Formula & Space group & Theory & Result & experiment \\
\hline
Pt$_2$Bi$_3$Te & No. 4 & r2SCAN+rVV10 & tellurium 5s occupation number per atom 1.9; centroid of the occupied Te 5s PDOS (E$_F$ = 0) -12.15 eV; tellurium 5p occupation number per atom 4.1; centroid of the occupied Te 5p PDOS (E$_F$ = 0) -4.05 eV & - \\
Tl2Sb3AsO12 & P312 & r2SCAN+rVV10 & E$_{form}$ -1.34 eV/atom & - \\
Bi$_2$O$_3$ & No. 148 & DFT (r2SCAN) & incompressibility 32 GPa & Bi2O3 (alpha, monoclinic, P21/c): bulk modulus 85.4 GPa (powder, 300 K, high-pressure synchrotron XRD) \\
Ag$_2$InAlSeS$_3$ & No. 1 & DFT-PBEsol & E$_{form}$ -0.57 eV/atom & - \\
RbCdInBr6 & P312 & r2SCAN+rVV10 shifted to the HSE06 gap & long-wavelength index of refraction 1.82; high-frequency relative permittivity 3.30; n at 589 nm 1.86; long-wavelength birefringence 0.019; birefringence at a wavelength of 589 nm 0.024; ν$_d$ 25 & - \\
Cs2SnCl4Br2 & C2/m & vdW-DF2 & frequency of the lowest Γ-point optical mode (negative values denote imaginary frequencies) 35.06 cm-1 & - \\
LaNi$_4$Ga & No. 65 & DFT (r2SCAN) & cell volume per atom 14.6 Å³ per atom & - \\
RbSc$_2$TlSe$_4$ & No. 187 & hybrid DFT (HSE06) & calculated E$_g$ (direct) 2.718 eV; harmonic average of the effective mass of holes over crystal directions 0.578 m₀ & - \\